Task: estimate the r²SCAN result for Cu8Pt16Lu7Si [P4/mmm].
Answer: ρ 16.08 g/cc, E_compound − E_competing phases 62 meV/atom, E_coh 5.75 eV per atom and density of states at the Fermi energy 0.20 per eV per atom

Task: estimate the r2SCAN+D3(BJ)-ATM result for white P [P-1].
Answer: volume 26.2 A^3/atom
In experiments on it, the volume is 26.47 Å³/atom (158 K, diffraction).

Q: What does r2SCAN+U give for clinopyroxene NiCaGe2O6?
A: The volume is 11.8 A^3/atom.

Task: estimate the r²SCAN result for Nb5Mo4Ru [P4/mmm].
Answer: per-atom electron population of the occupied Nb(4d) states 4.1, EF-referenced center of mass of the occupied Nb 4d partial DOS -2.37 eV, per-atom electron population of the occupied Mo(4d) states 5.2, EF-referenced center of mass of the occupied Mo 4d partial DOS -2.11 eV, per-atom electron population of the occupied Ru(4d) states 7.3 and EF-referenced center of mass of the occupied Ru 4d partial DOS -3.07 eV

Q: What does r²SCAN give for RbAm2F8 [C2/m]?
A: The ΔEf is -3.70 eV per atom.

Q: What does r2SCAN+D4 give for GaHgLi2GeSb [P3m1]?
A: The modulus of rigidity (G) is 21 GPa and the Young's modulus E is 55 GPa.

Q: What does r²SCAN give for MnLiP [P4/nmm]?
A: The magnitude of e²qQ/h at the Mn site is 20.2 MHz, the highest nuclear quadrupole resonance frequency of manganese is 6.07 MHz, the Vzz(P) is -1.96 ×10²¹ V/m² and the asymmetry parameter of the electric field gradient at P is 0.00.

Task: estimate the r2SCAN shifted to the HSE06 gap result for Eu2TeF2 [I4/mmm].
Answer: n(E ⊥ c) at 589 nm 2.40 and nc(589 nm) 2.30

Q: What does DD-RSH-CAM give for a fluorine-for-oxygen substitution in Hf2ON2 [I4/mmm]?
A: The (1+/0) donor level above the valence band is 3.82 eV and the (1+/0) donor level below the conduction band is 0.04 eV.

Task: estimate the r²SCAN result for half-Heusler SnAuEr.
Answer: one-dimensional rms displacement of Er atoms at 0 K 0.032 Å, one-dimensional rms displacement of Au atoms at 0 K 0.033 Å and one-dimensional rms displacement of Sn atoms at 0 K 0.035 Å

Q: What does r²SCAN give for FeTa4Si [P4/mcc]?
A: The incompressibility is 219 GPa.

Task: estimate the r²SCAN result for ZrInCoSe3 [Cmcm].
Answer: electron mass parallel to the a-axis 0.30 mₑ, c-axis electron effective mass 2.5 mₑ and electron effective mass along b 3.6 mₑ

Q: What does r²SCAN give for TaRhSr4O8 [Cmmm]?
A: The dE_g/dP is 27.4 meV/GPa, the calculated ∂Eg/∂(ln V) is -3.89 eV, the calculated aV (lowest direct gap) is -5.31 eV and the inverse volume compressibility is 142 GPa.

Task: estimate the PBEsol+DMFT result for MnFe2Al3 [Cmmm] (at 2 GPa).
Answer: maximum dynamically screened moment of a d shell in the paramagnetic state 2.406 μ_B and max. d-shell μ_inst 2.798 μ_B

Q: What does r²SCAN give for Ru5MoV6 [Cmmm]?
A: The Curie point is 253 K, the magnetic ordering temperature in the mean-field approximation is 280 K, the Weiss constant θ is 280 K and the energy span of the magnon dispersion is 463 meV.

Task: estimate the r²SCAN result for Au2Ba4N [P21/m].
Answer: Vzz(N) 0.48 ×10²¹ V/m², asymmetry parameter of the electric field gradient at N 0.57, magnitude of e²qQ/h at the N site 0.235 MHz and highest nuclear quadrupole resonance frequency of nitrogen 0.210 MHz

Task: estimate the HSE06 + spin-orbit coupling result for hole transport in orthorhombic ScLaO3.
Answer: absolute Seebeck coefficient S(T = 600 K) at doping level N = 1e+18 cm⁻³ 793 uV/K, absolute Seebeck coefficient S(T = 600 K) at doping level N = 1e+19 cm⁻³ 595 uV/K, absolute Seebeck coefficient S(T = 600 K) at doping level N = 1e+20 cm⁻³ 398 uV/K and absolute Seebeck coefficient S(T = 600 K) at doping level N = 1e+21 cm⁻³ 211 uV/K

Task: estimate the r²SCAN result for Au2RuSc3 [P4/mmm].
Answer: imaginary part of the interband dielectric function at 0.5 eV 38, imaginary part of the interband dielectric function at 0.75 eV 24, imaginary part of the interband dielectric function at 1 eV 17, imaginary part of the interband dielectric function at 1.25 eV 19, imaginary part of the interband dielectric function at 1.5 eV 15 and imaginary part of the interband dielectric function at 2 eV 12

Q: What does r²SCAN give for Ru2TbCP [Cmcm]?
A: The intraband plasma frequency Ωp is 3.2 eV, the rms Fermi velocity is 0.45 ×10⁶ m/s, the electron–phonon coupling-weighted log-average phonon energy ħω_log is 25 meV, the Allen–Dynes root-mean-square phonon frequency ω2 is 36 meV, the λ⟨ω²⟩ is 380 meV² and the phonon energy at which the cumulative electron-phonon coupling λ(ω) reaches half its total is 23 meV.

Task: estimate the r²SCAN result for CuSm2As3O [Pnma] (remark: 4f moments left out).
Answer: net spin moment 0.00 μ_B/atom

Q: What does r²SCAN give for Sr4N2S [Pnma]?
A: The volume is 22.7 A^3/atom.

Q: What does r²SCAN give for Ag2NdSi2 [I4/mmm]?
A: The volume-normalised absorption cross-section of a small spherical particle in water over 400–700 nm is 16 μm²/μm³ and the volume-normalised absorption cross-section of a small spherical particle in water over 700–1350 nm is 6.6 μm²/μm³.

Q: What does r2SCAN+rVV10 shifted to the HSE06 gap give for SnInTmCl6 [P312]?
A: The n(E ⊥ c) at 589 nm is 2.04 and the nc(589 nm) is 1.98.

Q: What does r²SCAN give for RuCaO4 [Pbcn]?
A: The 44 component of the elastic stiffness tensor in Voigt notation is 34.4 GPa, the 55 component of the elastic stiffness tensor in Voigt notation is 52.1 GPa and the 66 component of the elastic stiffness tensor in Voigt notation is 6.1 GPa.

Task: estimate the LDA result for Zn5Hg3S7Se [P3m1].
Answer: harmonic average of the effective mass of holes over crystal directions 0.236 mₑ

Task: estimate the r²SCAN result for RuNiCa2Si2 [P-4m2].
Answer: resistivity–mean free path product along the worst axis 18.6 ×10⁻¹⁶ Ω m²

Task: estimate the r2SCAN+rVV10 result for C3H5CdCl3N2 [C2/c].
Answer: average QTAIM charge of Cd 1.22 e, average QTAIM charge of C 0.31 e, average QTAIM charge of N -0.84 e, average QTAIM charge of H 0.31 e and average QTAIM charge of Cl -0.67 e

Task: estimate the r2SCAN+rVV10 result for FrGeCl3 [R3m].
Answer: E_hull 0.0 meV/atom, ρ 4.24 g/cc and formation energy E_f calculated with spin–orbit coupling (SOC) -1.580 eV per atom

Task: estimate the r²SCAN result for Mn5Fe5Ga2 [C2/m].
Answer: ΔEf -0.01 eV per atom

Task: estimate the r2SCAN+rVV10 result for the SrHfO3(001)/Mo(110) interface (remark: this method failed a lab check: a work of adhesion's change between two substrates).
Answer: work of separation W_sep 1.93 J m-2, adhesion work (no more than twice the surface energy of the metal) 1.93 J m-2 and contact angle 115 °

Task: estimate the r2SCAN+rVV10 with HSE06 band edges result for Sr on Ag's site in AgInTeS [Cc].
Answer: (1+/0) donor level above the valence band 1.14 eV and (1+/0) donor level below the conduction band 0.01 eV

Q: What does HSE06 + spin-orbit coupling give for hole transport in Hf2SeS3 [P-3m1]?
A: The absolute Seebeck coefficient S(T = 900 K) at doping level N = 1e+18 cm⁻³ is 691 uV/K, the absolute Seebeck coefficient S(T = 900 K) at doping level N = 1e+19 cm⁻³ is 493 uV/K, the absolute Seebeck coefficient S(T = 900 K) at doping level N = 1e+20 cm⁻³ is 297 uV/K and the absolute Seebeck coefficient S(T = 900 K) at doping level N = 1e+21 cm⁻³ is 115 uV/K.